At the HSE06 level, chalcopyrite magnesium germanium arsenide (temperature: 300) shows a lattice thermal conductivity (LTC) along the highest-LTC direction, HSE06-BTE, 300 K of 17.15 W/mK, an isotropic average of κl at 300 K in the absence of isotopic disorder (HSE06 Boltzmann transport calculation) of 16.09 W/mK, a fractional four-phonon scattering rate Γ4/Γ_tot of heat-carrying phonons at 300 K from the HSE06 Boltzmann transport equation (BTE) of 10.0 %, a thermal-conductivity-weighted median phonon mean free path at 300 K from HSE06 BTE calculations of 177.8 nm, an a-axis lattice thermal conductivity at 300 K (BTE, HSE06) of 15.00 W/mK and a κ_lat along the b axis at 300 K from the phonon Boltzmann equation in HSE06 of 15.00 W/mK.

At the HSE06 level, rutile GeO2 (P42/mnm) (temperature: 300) shows a lattice thermal conductivity (LTC) along the highest-LTC direction, HSE06-BTE, 300 K of 62.70 W/mK, an isotropic average of κl at 300 K in the absence of isotopic disorder (HSE06 Boltzmann transport calculation) of 48.86 W/mK, a fractional four-phonon scattering rate Γ4/Γ_tot of heat-carrying phonons at 300 K from the HSE06 Boltzmann transport equation (BTE) of 3.0 %, a thermal-conductivity-weighted median phonon mean free path at 300 K from HSE06 BTE calculations of 63.0 nm, an a-axis lattice thermal conductivity at 300 K (BTE, HSE06) of 38.25 W/mK and a κ_lat along the b axis at 300 K from the phonon Boltzmann equation in HSE06 of 38.25 W/mK. Experimentally, GeO2 (P42/mnm) has a thermal conductivity of 52.9 W/(m K) (film, 1100 nm, along c, 300 K, time-domain thermoreflectance).

At the HSE06 level, monoclinic YScO2(O2) (Cm) shows a lattice thermal conductivity (LTC) along the highest-LTC direction, HSE06-BTE, 300 K of 12.80 W/mK.

At the HSE06 level, tetragonal ordered Mg0.5Zn0.5S (I-42d) shows a lattice thermal conductivity (LTC) along the highest-LTC direction, HSE06-BTE, 300 K of 15.53 W/mK.

At the HSE06 level, SrZn2As2 (P-3m1) (temperature: 300) shows a lattice thermal conductivity (LTC) along the highest-LTC direction, HSE06-BTE, 300 K of 5.10 W/mK, an isotropic average of κl at 300 K in the absence of isotopic disorder (HSE06 Boltzmann transport calculation) of 4.55 W/mK, a fractional four-phonon scattering rate Γ4/Γ_tot of heat-carrying phonons at 300 K from the HSE06 Boltzmann transport equation (BTE) of 6.5 %, a thermal-conductivity-weighted median phonon mean free path at 300 K from HSE06 BTE calculations of 40.6 nm, an a-axis lattice thermal conductivity at 300 K (BTE, HSE06) of 5.10 W/mK and a κ_lat along the b axis at 300 K from the phonon Boltzmann equation in HSE06 of 5.10 W/mK.

According to HSE06, orthorhombic Be2PN3 (Imm2) (temperature: 300) has a lattice thermal conductivity (LTC) along the highest-LTC direction, HSE06-BTE, 300 K of 315.24 W/mK, an isotropic average of κl at 300 K in the absence of isotopic disorder (HSE06 Boltzmann transport calculation) of 206.53 W/mK, a fractional four-phonon scattering rate Γ4/Γ_tot of heat-carrying phonons at 300 K from the HSE06 Boltzmann transport equation (BTE) of 2.6 %, a thermal-conductivity-weighted median phonon mean free path at 300 K from HSE06 BTE calculations of 151.4 nm, an a-axis lattice thermal conductivity at 300 K (BTE, HSE06) of 315.24 W/mK and a κ_lat along the b axis at 300 K from the phonon Boltzmann equation in HSE06 of 153.95 W/mK.

At the HSE06 level, YVO4 (I41/amd) (temperature: 300) shows a lattice thermal conductivity (LTC) along the highest-LTC direction, HSE06-BTE, 300 K of 11.41 W/mK, an isotropic average of κl at 300 K in the absence of isotopic disorder (HSE06 Boltzmann transport calculation) of 8.95 W/mK, a fractional four-phonon scattering rate Γ4/Γ_tot of heat-carrying phonons at 300 K from the HSE06 Boltzmann transport equation (BTE) of 7.2 %, a thermal-conductivity-weighted median phonon mean free path at 300 K from HSE06 BTE calculations of 22.0 nm, an a-axis lattice thermal conductivity at 300 K (BTE, HSE06) of 7.70 W/mK and a κ_lat along the b axis at 300 K from the phonon Boltzmann equation in HSE06 of 7.70 W/mK. When it is measured, the thermal conductivity is 8.9 W/(m K) (in the basal plane, 295 K, quasi-one-dimensional flash method).

At the HSE06 level, monoclinic ScGa2RhO6 (Cm) shows a lattice thermal conductivity (LTC) along the highest-LTC direction, HSE06-BTE, 300 K of 50.01 W/mK.